compound, source, unit cell volume [Å³]
"UCdO4 (Cmmm, Z = 2, diffraction)", lab-measured, 169